Calculated properties

Compound  Symmetry  Case  Functional  Remark  Result  measured
TaOCl3  Immm  -  derived from perturbation theory for the dielectric response (r2SCAN)  -  greatest of the three principal refractive indices 2.04; largest principal Born effective charge of Ta 9.60 e  -
BaCr(CO3)2  I4/m  -  r2SCAN+U  -  ΔHf -2.1 eV/atom  -
TaNbMo2  Fm-3m  -  DFT-r2SCAN  -  B0 233 GPa  -
(H3O)2LiAlF6  P-3m1  -  GW (G0W0@r2SCAN)  -  calculated E_gap 12.4 eV  -
UV2O8  Pnma  -  r2SCAN+rVV10  -  static k value 12  -
Sb(NH2)Se  Immm  -  r2SCAN+rVV10  -  volumetric mass density 4.38 g/cm³; energy relative to the most stable decomposition products 99 meV atom⁻¹; cohesion energy 3.18 eV/atom  -
C14 HfOs2  -  -  DFT-PBE  -  volumetric mass density 18.44 g/cm³; energy relative to the most stable decomposition products 54 meV atom⁻¹; cohesion energy 8.13 eV/atom; N(EF) 0.90 per eV per atom  -
Pb  Fm-3m  -  DFT-PBEsol  -  V/N 30 A^3/atom  volume 30.32 Å³/atom (diffraction)
CaAs  Fm-3m  -  DFT-r2SCAN  the magnetic order is undecided  maximum local magnetic moment 0.29 μB; magnetisation μ0M 0.10 T; magnitude of the spin polarisation P at the Fermi energy 51 %; energy change from FM to the most stable non-FM ordering -0.3 meV per magnetic atom  -
orthorhombic BaTiO3  -  -  DFT-PBE  -  minimum optical phonon frequency ω_min at the Γ point (imaginary modes negative) -49.61 cm-1; relative permittivity εr (electronic contribution, averaged over directions) 5.559; long-wavelength index of refraction (isotropic average) 2.358  refractive index 2.395 (orthorhombic, at 589 nm, least principal value); BaTiO3 (P4mm): electronic permittivity 5.4
antifluorite Li2Se  Fm-3m  (111) plane strained biaxially by -2%  PET-OMat-S (machine-learned potential)  -  average κL at 300 K 10.51 W/(m·K); κL perpendicular to c at 300 K 10.78 W/(m·K); c-axis κ_lat at 300 K 9.971 W/(m·K); average κL at 300 K (isotopically pure) 11.37 W/(m·K)  -
Ca(ClO2)2  Ccce  -  DFT-r2SCAN  -  calculated Eg (direct) 3.10 eV  -
HfZrS4  C2/m  two-dimensional crystal, 2L  DFT (LDA)  -  surface ionization energy 6.6 eV  -
cubic antiperovskite MgCNi3  -  (001) plane strained biaxially by -3.6%  revPBE  -  density of states within about 0.2 eV of the Fermi energy 0.856 states/eV per atom; energy difference ΔE with respect to the unstrained lattice 32.66 meV atom⁻¹; avg. in-plane stress (+ = tension) -14.35 GPa  -
Cd3ZnSe4  I-42m  -  r2SCAN+rVV10, harmonic  -  r2SCAN-calculated lowest optical vibrational frequency at Γ (minus sign for imaginary modes) 44 cm-1; r2SCAN maximum zone-center phonon frequency without the nonanalytic correction 209 cm-1; lowest cell-doubling phonon frequency (r2SCAN, negative if imaginary) 33 cm-1; frequency of the most unstable phonon mode from r2SCAN (negative, or 0 if all modes are stable) 0 cm-1; ω_max (r2SCAN) 221 cm-1; mode-averaged phonon frequency ω_avg from the r2SCAN meta-GGA 131 cm-1  -
K2NiVF6  Fm-3m  -  DFT-r2SCAN  -  calculated Eg (direct) 2.20 eV  -
CaCdSb2  Imm2  -  r2SCAN+rVV10  -  ΔHf -0.6 eV/atom  -
PbSiGe2  R3m  lattice fixed to that of SnSiGe2  DFT-PBE  -  density of states within about 0.2 eV of the Fermi energy 0.141 states/eV per atom  -
SrSeO3  P21/m  -  r2SCAN, of the electrons alone, at long wavelengths  -  birefringence 0.124; index of refraction 1.815  -
Sr2ZnO2Cl2  I4/mmm  -  DFT-HSE06  -  calculated E_gap 3.4 eV  band gap 3.66 eV (powder, 295 K, diffuse reflectance)
La3Ga  Cmcm  -  DFT-r2SCAN  -  ΔHf -0.3 eV/atom  -
Os2BeAl  Fm-3m  -  time-dependent LDA  -  position of the main maximum of −Im(1/ε) in TD-DFT 24.7 eV  -
Li4ReO5  I4/m  -  DFT-r2SCAN  -  B0 88 GPa  -
LaH  P63/mmc  -  DFT-r2SCAN  doubtful  electron-phonon mass enhancement parameter λ 0.503  -